Simulation summary

1. MnZr2Se4 [C2/m]: r2SCAN elastic modulus c44 34.3 GPa, elastic modulus c55 28.7 GPa, elastic modulus c66 47.6 GPa, elastic modulus c15 -2.3 GPa, elastic modulus c25 -1.7 GPa, elastic modulus c35 0.3 GPa
2. trigonal Zn2Sr2O2TeS [P3m1, No. 156]: r2SCAN elastic modulus c11 109 GPa, elastic modulus c12 48.8 GPa, elastic modulus c13 36.0 GPa, elastic modulus c33 82.9 GPa, elastic modulus c44 29.3 GPa, elastic modulus c14 3.0 GPa
3. GaSe [P-6m2]: r2SCAN+rVV10 elastic modulus c11 104 GPa, elastic modulus c12 28.0 GPa, elastic modulus c13 10.3 GPa, elastic modulus c33 32.3 GPa, elastic modulus c44 9.1 GPa [experiment: C11 103 GPa (295 K, ultrasound), C12 32.5 GPa (Brillouin scattering by Chiang et al.), C13 12.2 GPa (Brillouin scattering), C33 35.1 GPa (Brillouin scattering by Chiang et al.), C44 9 GPa (295 K, ultrasound)]
4. monoclinic barium palladium germanide Ba3Pd2Ge4 [C2/m, No. 12]: r2SCAN elastic modulus c46 0.3 GPa
5. orthorhombic manganese germanide Mn11Ge8 [Pnma, No. 62]: r2SCAN elastic modulus c44 49.7 GPa, elastic modulus c55 61.2 GPa, elastic modulus c66 51.0 GPa
6. tetragonal intermetallic CaLa5Mg4 [P4/mmm, No. 123]: r2SCAN elastic modulus c11 45.6 GPa, elastic modulus c12 23.2 GPa, elastic modulus c13 24.2 GPa, elastic modulus c33 36.3 GPa, elastic modulus c44 30.7 GPa, elastic modulus c66 31.0 GPa
7. monoclinic lanthanum silver silicide La2AgSi2 [C2/m, No. 12]: r2SCAN elastic modulus c46 -4.8 GPa
8. cubic cesium beryllium hydride CsBe2H5 [P4132, No. 213]: r2SCAN elastic modulus c11 43.3 GPa, elastic modulus c12 14.7 GPa, elastic modulus c44 21.4 GPa
9. tetragonal intermetallic Sr2CuZn4Ga3 [P-4m2, No. 115]: r2SCAN elastic modulus c11 118 GPa, elastic modulus c13 48.1 GPa, elastic modulus c33 90.3 GPa, elastic modulus c66 21.3 GPa
10. tetragonal intermetallic Cu7Ag [P4/mmm, No. 123]: r2SCAN elastic modulus c11 229 GPa, elastic modulus c12 89.6 GPa, elastic modulus c13 139 GPa, elastic modulus c33 181 GPa, elastic modulus c44 83.7 GPa, elastic modulus c66 30.5 GPa
11. monoclinic CrP4O12 [C2/c, No. 15]: r2SCAN+U elastic modulus c46 -3.9 GPa
12. orthorhombic intermetallic FeRh5 [Cmmm, No. 65]: r2SCAN elastic modulus c44 171 GPa, elastic modulus c55 171 GPa, elastic modulus c66 175 GPa
13. triclinic Yb(IO3)3·2H2O [P-1, No. 2]: r2SCAN+rVV10 elastic modulus c44 19.1 GPa, elastic modulus c55 17.7 GPa, elastic modulus c66 24.9 GPa, elastic modulus c14 2.0 GPa, elastic modulus c15 -1.6 GPa, elastic modulus c16 4.4 GPa
14. orthorhombic intermetallic La4In3Sn [Pmm2, No. 25]: r2SCAN elastic modulus c11 88.7 GPa, elastic modulus c12 39.5 GPa, elastic modulus c13 26.8 GPa, elastic modulus c22 74.8 GPa, elastic modulus c23 34.7 GPa, elastic modulus c33 94.9 GPa
15. monoclinic Ga3AsTe2Se [Cm, No. 8]: r2SCAN+rVV10 elastic modulus c44 30.3 GPa, elastic modulus c55 27.5 GPa, elastic modulus c66 18.3 GPa, elastic modulus c15 -7.6 GPa, elastic modulus c25 5.5 GPa, elastic modulus c35 -11.9 GPa
16. orthorhombic intermetallic Ta3V2Mo3 [Immm, No. 71]: r2SCAN elastic modulus c11 386 GPa, elastic modulus c12 145 GPa, elastic modulus c13 145 GPa, elastic modulus c22 344 GPa, elastic modulus c23 180 GPa, elastic modulus c33 349 GPa
17. orthorhombic barium uranate (BaUO4) [Pbcm, No. 57]: r2SCAN elastic modulus c44 40.6 GPa, elastic modulus c55 43.3 GPa, elastic modulus c66 21.7 GPa
18. FeSn4 [I4/mmm]: r2SCAN elastic modulus c11 117 GPa, elastic modulus c12 50.9 GPa, elastic modulus c13 17.6 GPa, elastic modulus c33 156 GPa, elastic modulus c44 29.3 GPa, elastic modulus c66 38.4 GPa
19. orthorhombic intermetallic Tb3Ir3Ga8 [Immm, No. 71]: r2SCAN elastic modulus c44 59.9 GPa, elastic modulus c55 86.4 GPa, elastic modulus c66 55.7 GPa
20. monoclinic intermetallic SrNi2 [C2/m, No. 12]: r2SCAN elastic modulus c46 10.8 GPa
21. skutterudite Fe4LaAs12: r2SCAN elastic modulus c11 275 GPa, elastic modulus c12 44.6 GPa, elastic modulus c44 86.2 GPa
22. monoclinic gallium aluminum nitride GaAl3N4 [Cm, No. 8]: r2SCAN elastic modulus c46 -6.7 GPa
23. orthorhombic lanthanum magnesium antimonide La6Mg5Sb [Cmmm, No. 65]: r2SCAN elastic modulus c44 33.8 GPa, elastic modulus c55 36.0 GPa, elastic modulus c66 9.9 GPa
24. Ca2YMoO6 [C2/m]: r2SCAN+U elastic modulus c46 -9.6 GPa